Calculated properties

We ran r²SCAN+rVV10, harmonic on Ag₂HgGeSe₃S (P1) and found that its band-edge frequency ratio f_upper/f_lower of the first phononic bandgap calculated with r2SCAN (1 if no gap exists) is 1.07, its zero-point energy (ZPE) calculated with r2SCAN is 25.4 meV per atom and its r²SCAN-calculated S_vib at 298 K is 345.6 J/(mol K).

When the (1 1 0) surface of ZrNb₄Mn₅ (P4/mmm) (t_film = 4.3 Å) is calculated with PBEsol+DMFT, the coefficient of the T-linear term in the electronic heat capacity is 80.59 mJ/(mol K²).

We ran r2SCAN meta-GGA on Ca₃Cu₃Ga₈ (C2/m) and found that its energy above the ground-state hull is 61 meV per atom, its cohesive energy E_c is 3.28 eV/atom, its density of states at the Fermi level is 0.28 per eV per atom, its unrenormalized Sommerfeld coefficient γ_0 is 9.2 mJ/(mol K²) and its volumetric mass density is 5.76 g/cm^3.

When MnCoAs₂ (Pmc2₁) is calculated with r2SCAN meta-GGA, the energy above the ground-state hull is 83 meV per atom, the cohesive energy E_c is 3.68 eV/atom, the density of states at the Fermi level is 0.52 per eV per atom, the unrenormalized Sommerfeld coefficient γ_0 is 4.84 mJ/(mol K²) and the volumetric mass density is 7.44 g/cm^3.

We ran PBEsol+DMFT on Fe₃GaSi₂ (P6/mmm) and found that its coefficient of the T-linear term in the electronic heat capacity is 99.90 mJ/(mol K²).

We ran r²SCAN+rVV10 on melt-quenched amorphous As₀.₃₆S₀.₃₆Ga₀.₂₈ (remark: a learned potential made the glass) and found that its phonon entropy S_ph (T = 300 K) is 3.92 k_B per atom and its zero-point vibrational energy is 36.2 meV per atom.

We ran r2SCAN meta-GGA on Zr₅Sn₄ (P6₃/mcm) and found that its energy above the ground-state hull is 0.0 meV per atom, its cohesive energy E_c is 5.26 eV/atom, its density of states at the Fermi level is 0.48 per eV per atom, its unrenormalized Sommerfeld coefficient γ_0 is 10.17 mJ/(mol K²), its volumetric mass density is 7.69 g/cm^3 and its formation energy E_f calculated with spin–orbit coupling (SOC) is -0.652 eV/atom.

When a two-dimensional (2D) nanosheet of Hf₂VTe₆ (C2/m) (2 monolayers) is calculated with PBEsol+DMFT, the coefficient of the T-linear term in the electronic heat capacity is 56.349 mJ/(mol K²).

We ran r2SCAN meta-GGA on ZrNi₂B₂ (I4/mmm) and found that its energy above the ground-state hull is 29 meV per atom, its cohesive energy E_c is 6.14 eV/atom, its density of states at the Fermi level is 0.55 per eV per atom, its unrenormalized Sommerfeld coefficient γ_0 is 6.45 mJ/(mol K²) and its volumetric mass density is 7.43 g/cm^3.

When LaNi₂P₂ (I4/mmm) (under an applied pressure of 5 GPa) is calculated with PBEsol+DMFT, the coefficient of the T-linear term in the electronic heat capacity is 4.630 mJ/(mol K²). In the lab, LaNi2P2 (I4/mmm) shows a Sommerfeld coefficient of 7.4 mJ/(mol K²) (at low temperatures, from the heat capacity, on a polycrystal).

When CuSb2 (Pnnm) is calculated with r2SCAN meta-GGA, the energy above the ground-state hull is 88 meV per atom, the cohesive energy E_c is 2.91 eV/atom, the density of states at the Fermi level is 0.42 per eV per atom, the unrenormalized Sommerfeld coefficient γ_0 is 2.97 mJ/(mol K²), the volumetric mass density is 7.36 g/cm^3 and the formation energy E_f calculated with spin–orbit coupling (SOC) is 0.089 eV/atom.

When NiRu₃Co₂ (Amm2) (+1.5% (100) biaxial strain) is calculated with PBEsol+DMFT, the coefficient of the T-linear term in the electronic heat capacity is 37.134 mJ/(mol K²).

We ran PBEsol+DMFT on Co₃Ga (I4/mmm) and found that its coefficient of the T-linear term in the electronic heat capacity is 59.84 mJ/(mol K²).

When Co2B (I4/mcm) is calculated with PBEsol+DMFT, the coefficient of the T-linear term in the electronic heat capacity is 32.70 mJ/(mol K²). When Co2B (I4/mcm) is measured, the Sommerfeld coefficient is 13.401 mJ/(mol K²).

When TiAuZnAl (Pmmm) is calculated with r2SCAN meta-GGA, the energy above the ground-state hull is 28 meV per atom, the cohesive energy E_c is 3.71 eV/atom, the density of states at the Fermi level is 0.47 per eV per atom, the unrenormalized Sommerfeld coefficient γ_0 is 4.48 mJ/(mol K²), the volumetric mass density is 8.96 g/cm^3 and the formation energy E_f calculated with spin–orbit coupling (SOC) is -0.433 eV/atom.

We ran r2SCAN meta-GGA on Sr₁₂Cu₆In (Im3̄) and found that its energy above the ground-state hull is 66 meV per atom, its cohesive energy E_c is 2.54 eV/atom, its density of states at the Fermi level is 0.78 per eV per atom, its unrenormalized Sommerfeld coefficient γ_0 is 34.8 mJ/(mol K²) and its volumetric mass density is 3.84 g/cm^3.